PET-MAD-S 1.6 (machine-learned potential) predicts that cubic MgCNi3 (space group Pm-3m) (+1% biaxial strain in the (001) plane) has a lowest ω_opt(Γ) (< 0 if imaginary) of 152.6 cm^-1.
MACE-MPA-0 (machine-learned potential) gives tetragonal TiMoCu2 intermetallic (space group P4mm) a lowest ω_opt(Γ) (< 0 if imaginary) of 117.1 cm^-1.
GGA-PBEsol predicts that tetragonal calcium carbide (CaC2) (space group I4/mmm) (+0.8% biaxial strain in the (100) plane) has a lowest ω_opt(Γ) (< 0 if imaginary) of 232.2 cm^-1.
GGA-PBEsol predicts that trigonal yttrium scandium gallium nitride (YScGaN3) (space group P3m1) has a lowest ω_opt(Γ) (< 0 if imaginary) of 93.50 cm^-1, a mean high-frequency relative permittivity of 9.849, a mean phonon thermal conductivity κph at a temperature of 300 K of 5.253 W/m·K, a lattice thermal conductivity κ⊥ (normal to c) at 300 K of 5.814 W/m·K, a lattice contribution to the c-axis thermal conductivity at 300 K of 4.130 W/m·K and an average lattice thermal conductivity of the isotopically pure crystal at 300 K of 5.263 W/m·K.
GGA-PBEsol gives zinc-blende GaSb (+4.5% biaxial strain in the (001) plane) a lowest ω_opt(Γ) (< 0 if imaginary) of 206.5 cm^-1.
In the lab, HfB2 (P6/mmm) at ambient pressure shows a resistivity of 10 μΩ cm. r²SCAN gives AlB2-type HfB2 (space group P6/mmm) (at 7.5 GPa) a lowest ω_opt(Γ) (< 0 if imaginary) of 464.4 cm^-1, a basal-plane resistivity due to electron-phonon scattering at 300 K of 4.216 μΩ-cm, a phonon resistivity ρph parallel to c at T = 300 K of 5.121 μΩ-cm, a dimensionless electron–phonon coupling λel-ph of 0.128 and a mean free path of electrons at 300 K of 50.53 nm.
GGA-PBEsol predicts that tetragonal Ge2Si (space group I41/amd) (+3% biaxial strain in the (001) plane) has a lowest ω_opt(Γ) (< 0 if imaginary) of 82.35 cm^-1, a mean phonon thermal conductivity κph at a temperature of 300 K of 45.64 W/m·K, a lattice thermal conductivity κ⊥ (normal to c) at 300 K of 52.56 W/m·K and an average lattice thermal conductivity of the isotopically pure crystal at 300 K of 54.48 W/m·K.
PET-OMat-S (machine-learned potential) predicts that cubic RhCuAl2 intermetallic (space group Fm-3m) has a lowest ω_opt(Γ) (< 0 if imaginary) of 129.2 cm^-1.
GGA-PBEsol gives NaSbF6 (space group Fm-3m) (+1.5% uniaxial strain along [111]) a lowest ω_opt(Γ) (< 0 if imaginary) of -34.23 cm^-1.
SevenNet-0 (machine-learned potential) predicts that tetragonal lanthanum indium tin germanide (La4InSnGe4) (space group P4/m) has a lowest ω_opt(Γ) (< 0 if imaginary) of 34.19 cm^-1.
GGA-PBEsol gives CuAl2-type AgIn2 a lowest ω_opt(Γ) (< 0 if imaginary) of 51.71 cm^-1, a basal-plane resistivity due to electron-phonon scattering at 300 K of 9.780 μΩ-cm, a phonon resistivity ρph parallel to c at T = 300 K of 11.40 μΩ-cm, a dimensionless electron–phonon coupling λel-ph of 0.619 and a mean free path of electrons at 300 K of 9.786 nm.
GGA-PBEsol gives trigonal ruthenium niobium nitride (RuNbN2) (space group P-3m1) a lowest ω_opt(Γ) (< 0 if imaginary) of -191.7 cm^-1.
PET-OMat-S (machine-learned potential) gives rhombohedral titanium zirconium vanadium carbide (TiZrVC2) (space group R3m) a lowest ω_opt(Γ) (< 0 if imaginary) of 142.2 cm^-1.
PET-OMAD-S (machine-learned potential) gives PtAl4 (space group I4/mmm) a lowest ω_opt(Γ) (< 0 if imaginary) of 74.87 cm^-1.
GGA-PBE predicts that CaF2-type PtGa2 has a lowest ω_opt(Γ) (< 0 if imaginary) of 154.9 cm^-1.
GGA-PBEsol predicts that tetragonal CoGa3 intermetallic (space group P4/mmm) has a lowest ω_opt(Γ) (< 0 if imaginary) of -63.81 cm^-1.
GGA-PBEsol gives HfZrTi2N4 (space group P4/mmm) a lowest ω_opt(Γ) (< 0 if imaginary) of 119.8 cm^-1, a basal-plane resistivity due to electron-phonon scattering at 300 K of 20.86 μΩ-cm, a phonon resistivity ρph parallel to c at T = 300 K of 19.44 μΩ-cm, a dimensionless electron–phonon coupling λel-ph of 0.866 and a mean free path of electrons at 300 K of 3.486 nm.
PET-OMat-S (machine-learned potential) predicts that ScInN2 (space group R-3m) has a lowest ω_opt(Γ) (< 0 if imaginary) of 96.44 cm^-1, a mean phonon thermal conductivity κph at a temperature of 300 K of 7.209 W/m·K, a lattice thermal conductivity κ⊥ (normal to c) at 300 K of 8.335 W/m·K, a lattice contribution to the c-axis thermal conductivity at 300 K of 4.956 W/m·K and an average lattice thermal conductivity of the isotopically pure crystal at 300 K of 7.212 W/m·K.
MACE-MPA-0 (machine-learned potential) predicts that HfZrTiS6 (space group P3m1) has a lowest ω_opt(Γ) (< 0 if imaginary) of 35.52 cm^-1.
GGA-PBEsol gives hexagonal Y2O2S a lowest ω_opt(Γ) (< 0 if imaginary) of 140.7 cm^-1, a mean phonon thermal conductivity κph at a temperature of 300 K of 15.56 W/m·K, a lattice thermal conductivity κ⊥ (normal to c) at 300 K of 17.30 W/m·K, a lattice contribution to the c-axis thermal conductivity at 300 K of 12.10 W/m·K and an average lattice thermal conductivity of the isotopically pure crystal at 300 K of 15.63 W/m·K.
As measured, CdF2 (Fm-3m) at ambient pressure has a thermal conductivity of 4.3 W/(m K) (300 K). GGA-PBEsol gives fluorite CdF2 (space group Fm-3m) (at 9 GPa) a lowest ω_opt(Γ) (< 0 if imaginary) of 270.0 cm^-1, a mean phonon thermal conductivity κph at a temperature of 300 K of 9.340 W/m·K and an average lattice thermal conductivity of the isotopically pure crystal at 300 K of 9.409 W/m·K.
PET-OMAD-S (machine-learned potential) predicts that NaNCO (space group R3m) has a lowest ω_opt(Γ) (< 0 if imaginary) of 111.8 cm^-1.
PET-OMat-S (machine-learned potential) predicts that gamma TiAl (at 4 GPa) has a lowest ω_opt(Γ) (< 0 if imaginary) of 272.5 cm^-1.
GGA-PBE gives cubic indium gallium antimonide (In3GaSb4) (space group P-43m) (remark: doubtful) a lowest ω_opt(Γ) (< 0 if imaginary) of 34.27 cm^-1.
GGA-PBEsol predicts that breithauptite (NiSb) (+3% uniaxial strain along [0001], other dimensions held) has a lowest ω_opt(Γ) (< 0 if imaginary) of 130.1 cm^-1, a basal-plane resistivity due to electron-phonon scattering at 300 K of 8.611 μΩ-cm, a phonon resistivity ρph parallel to c at T = 300 K of 10.81 μΩ-cm, a dimensionless electron–phonon coupling λel-ph of 0.286 and a mean free path of electrons at 300 K of 11.16 nm.
GGA-PBEsol gives Ba2InTaO6 (space group Fm-3m) a lowest ω_opt(Γ) (< 0 if imaginary) of -41.11 cm^-1.
PBE+D3 predicts that zinc-blende BAs (+2.4% uniaxial strain along [111]) has a lowest ω_opt(Γ) (< 0 if imaginary) of 663.0 cm^-1.
MACE-MPA-0 (machine-learned potential) predicts that tetragonal CoCu5 intermetallic (space group P4/mmm) has a lowest ω_opt(Γ) (< 0 if imaginary) of 84.20 cm^-1.
r²SCAN gives tetragonal Hf2CuAl intermetallic (space group P4/mmm) a lowest ω_opt(Γ) (< 0 if imaginary) of 86.50 cm^-1.
PET-MAD-S 1.6 (machine-learned potential) gives AlB2-type TiB2 (space group P6/mmm) (-1.2% uniaxial strain along [1-100]) a lowest ω_opt(Γ) (< 0 if imaginary) of 490.5 cm^-1.
GGA-PBEsol predicts that T2-MgAl2C2 (space group P-3m1) (at 2 GPa) has a lowest ω_opt(Γ) (< 0 if imaginary) of 230.0 cm^-1, a mean phonon thermal conductivity κph at a temperature of 300 K of 19.55 W/m·K, a lattice thermal conductivity κ⊥ (normal to c) at 300 K of 21.53 W/m·K, a lattice contribution to the c-axis thermal conductivity at 300 K of 15.58 W/m·K and an average lattice thermal conductivity of the isotopically pure crystal at 300 K of 20.11 W/m·K.
GGA-PBEsol gives AlB2-type YB2 (+1.5% biaxial strain in the (10-10) plane, other dimensions held) a lowest ω_opt(Γ) (< 0 if imaginary) of 338.8 cm^-1, a dimensionless electron–phonon coupling λel-ph of 0.394 and a mean free path of electrons at 300 K of 9.267 nm.